First-principles data

With r2SCAN, we obtain for RbK3(TeO3)2 (space group P-3, #147) a volume of 21.1 Å³/atom.

Calculations on Au5Cu intermetallic (space group P4/mmm, #123) with PBEsol yield a volume of 16.1 Å³/atom.

Calculations on CaIrPt intermetallic (space group Imma, #74) with r2SCAN yield a volume of 18.2 Å³/atom.

With r2SCAN, we obtain for lead scandium bismuth oxide (Pb2ScBiO6) (space group R-3, #148) (+0.75% [0001] uniaxial strain) a volume of 14.3 Å³/atom.

Calculations on Sr2Mg12Ag5 intermetallic (space group R-3m, #166) with r2SCAN yield a volume of 23.0 Å³/atom.

Calculations on bismuth tin sulfide (Bi2SnS4) (space group Pnma, #62) with r2SCAN yield a volume of 27.0 Å³/atom.

As measured, YAl2Si2 (P-3m1) has a volume of 20.06 Å³/atom (diffraction). With r2SCAN, we obtain for yttrium aluminum silicide (YAl2Si2) (space group P-3m1, #164) a volume of 20.0 Å³/atom.

Calculations on Li2HgSiS3Se (space group Cm, #8) with r2SCAN+D3(BJ)-ATM yield a volume of 21.0 Å³/atom.

With r2SCAN, we obtain for FeNiGa2 intermetallic (space group P4/mmm, #123) a volume of 11.8 Å³/atom.

In experiments on ZrVSi (P4/nmm), the volume is 16.41 Å³/atom (diffraction). With HSE06, we obtain for zirconium vanadium silicide (ZrVSi) (space group P-62m, #189) (remark: doubtful) a volume of 16.7 Å³/atom.

Measurements on Hg2SO4 (P2/c) find a volume of 16.59 Å³/atom (295 K, diffraction). Calculations on mercurous sulfate (space group P2/c, #13) with PBEsol yield a volume of 17.0 Å³/atom.

With HSE06, we obtain for zirconium tantalum oxide (ZrTa2O6) (space group P2_1/c, #14) a volume of 12.0 Å³/atom.

Calculations on Hf6Ni8Be15 intermetallic (space group Fm-3m, #225) with r2SCAN yield a volume of 11.2 Å³/atom.

Calculations on barium gallium silicide (Ba4Ga3Si5) (space group P3m1, #156) with PBEsol yield a volume of 25.4 Å³/atom.

Calculations on potassium silver bromide (KAgBr2) (space group P4/mmm, #123) (1:1 superlattice) with WC yield a volume of 27.9 Å³/atom.

With r2SCAN, we obtain for Y3ScGa12 intermetallic (space group P4/mmm, #123) a volume of 18.6 Å³/atom.